Ir3PdGa4 [P4/mmm] by r²SCAN => resistivity times mean free path along worst axis 16.1 ×10⁻¹⁶ Ω m²
Cu9Zn7Ga2 [P-31m] by r²SCAN => ratio of the second-greatest to the greatest of the three principal plasma energies 1, share of sunlight that a flat surface absorbs 23 %, transmittance of daylight through a film 10 nm thick 34 %, plasmonic quality −ε1/ε2 at 633 nm 0.70, reflectance at 633 nm 57 %, contrast of the reflectance between polarisations at 633 nm 4 points
SrNiCuSi2 [I-4m2] by r²SCAN => resistivity times mean free path along worst axis 10.8 ×10⁻¹⁶ Ω m²
ZrSSe/Mo0.5W0.5Se2 heterobilayer by r2SCAN+rVV10 with HSE06 band edges => electron barrier from the lower sheet into the upper -1.21 eV
NdPdBi [F-43m] by HSE => undoped carriers of each sign (300 K) 3.2e+16 per cm³, undoped carriers of each sign (600 K) 2.4e+18 per cm³, undoped carriers of each sign (900 K) 1.3e+19 per cm³
Fr3Am(PO4)2 [P-3m1] by r²SCAN => calculated least direct gap 0.84 eV, calculated band gap with spin-orbit coupling 0.63 eV
Bi2SeS2 [Immm], electrons by r2SCAN+SOC (remark: The undoped crystal's own electrons and holes change the coefficient by 10 μV/K or more up to 10¹⁹ per cm³ at 600 K and up to 10¹⁹ at 900 K, and the second set's often at heavier doping and lower temperature too. Those values hang on the gap, and on giving electrons and holes the same relaxation time. r2SCAN usually makes a gap too narrow. HSE06 gives these bands a gap of 0.41 eV) => Seebeck coefficient at 900 K (doping 1e+18 per cm³) -80 μV/K, Seebeck coefficient at 900 K (doping 1e+19 per cm³) -164 μV/K, Seebeck coefficient at 900 K (doping 1e+20 per cm³) -201 μV/K, Seebeck coefficient at 900 K (doping 1e+21 per cm³) -80 μV/K
ScTaAg [P4/nmm] by r²SCAN => resistivity times mean free path along worst axis 22.6 ×10⁻¹⁶ Ω m²
Pd8Sb3 [R-3c] by r²SCAN => bulk modulus 146 GPa
SrCaIr2Si2 [P4mm] by r²SCAN => shear modulus 42.4 GPa, Young's modulus 98.5 GPa, Poisson ratio 0.16, density 7.14 g/cm³, hydrostatic bulk modulus 25.0 GPa, universal anisotropy index 5.8
Li3LaSb2 [P-3m1], on the lattice of Li3LaBi2 by r²SCAN => calculated band gap 0.56 eV
LaRhTeO6 [P-31c], at 600 K by r²SCAN => median free path (heat carriers) 12 nm, median speed (heat carriers) 2.5 km/s, median lifetime (heat carriers) 4.9 ps
RbAg2VS4 [Ama2] by r2SCAN+rVV10 => energy above hull 13 meV/atom, cohesive energy 3.84 eV/atom, density 3.93 g/cm³
RaMgCr2O8 [P-3m1] by r²SCAN => field gradient Vzz (Cr) 1.75 ×10²¹ V/m², field gradient's asymmetry (Cr) 0.00, quadrupole coupling size (Cr) 6.36 MHz, highest NQR line (Cr) 3.18 MHz
LaAg3O4 [Pm-3n] by r²SCAN => density 7.644 g/cm³, mean distance to the nearest neighbour 2.223 Å, lattice constant a 6.116 Å, mean distance from the Ag site to its 4 nearest neighbours 2.162 Å
alpha-lanthanum(III) sulfide, (101) face, outermost layer La (out of LaS), subsurface S (out of LaS) and S, from the bulk band edges by HSE => surface electron affinity 3.29 eV
Zr2BTe [P6_3/mmc] by HSE => lowest optical phonon at the zone centre (negative if imaginary) 93.23 cm⁻¹
Bi(HSeO3)(SeO3) [Cmc2_1], free holes by r2SCAN+SOC => Seebeck coefficient at 300 K (doping 1e+18 per cm³) 646 μV/K, Seebeck coefficient at 300 K (doping 1e+19 per cm³) 448 μV/K, Seebeck coefficient at 300 K (doping 1e+20 per cm³) 255 μV/K, Seebeck coefficient at 300 K (doping 1e+21 per cm³) 93 μV/K
orthorhombic PtGe(101) on a cubic antiperovskite Ca3PN(110) substrate by r2SCAN+rVV10 => shortest distance across 1.82 Å, interface dipole 2.96 eV
Ca8AuP5 [I-4] by r2SCAN shifted to the HSE06 gap => refractive index at long wavelengths 3.03, electronic permittivity 9.18, refractive index at 589 nm 3.87, birefringence at long wavelengths 0.078, birefringence at 589 nm 0.081, onset of direct absorption at 1 per μm 1.86 eV
Rb2U2HfTe6 [C2/m] by r2SCAN+rVV10 => mean Bader charge (Rb) 0.79 e, mean Bader charge (U) 1.70 e, mean Bader charge (Hf) 1.86 e, mean Bader charge (Te) -1.14 e
HfZrTiPd4As4 [Pm], at 600 K by r²SCAN (remark: metallic, and in good metals electrons carry most of the heat; the lattice part leaves out scattering by electrons, so may be too high) => lattice thermal conductivity 1.5 W/(m K), isotopically pure lattice thermal conductivity 1.5 W/(m K), lattice thermal conductivity in 100 nm grains 1.1 W/(m K), lattice thermal diffusivity 0.63 mm²/s, isochoric heat capacity 2.33 MJ/(m³ K), heat capacity weighted anharmonic linewidth percent of frequency 4.0
ScNbCoRu [P4mm] by r²SCAN => permittivity at 633 nm (ε1) 13, permittivity at 633 nm (ε2) 22
L-Mg2NF(001) on a rock-salt NdN(100) substrate by r2SCAN+rVV10 => work of separation 0.78 J/m², shortest distance across 2.27 Å, interface dipole -0.20 eV
Fe4GeP3 [Pm], double counting: fixed, bands: pbesol, kelvin: 600 by PBEsol+DMFT at 600 K with no U on the anions and a fixed double counting => magnetic ions' share of the states at the poorer edge of the gap by DMFT, taken as 0 if there is no gap or a wide band sets it 0.00 %
alpha-aluminium arsenate by r²SCAN => electrons per atom (filled shells, O 2p) 5.1, band centre from the valence band top (filled shells, O 2p) -2.04 eV
CuRh5S8 [F-43m] by r²SCAN => log moment slope with log volume 4.55, hydrostatic bulk modulus 121 GPa
LaCrAs2 [R-3m] by r²SCAN => states at the Fermi level 0.049 per eV per atom
Rb3LaF6 [C2/m] by r²SCAN => formation energy -3.50 eV per atom
RbNiPdF6 [C2] by r2SCAN+U => energy above hull 68 meV/atom, density 3.95 g/cm³
Eu2CuGe4O12 [P-1] by r²SCAN => magnetic moment 0.68 μB per atom
wurtzite boron nitride, +2.4% uniaxial strain along [11-20] by PET-MAD-S 1.6 (machine-learned potential) => volume 6.0 Å³ per atom; vs experiment: unstrained BN (F-43m): volume 5.91 Å³/atom (diffraction)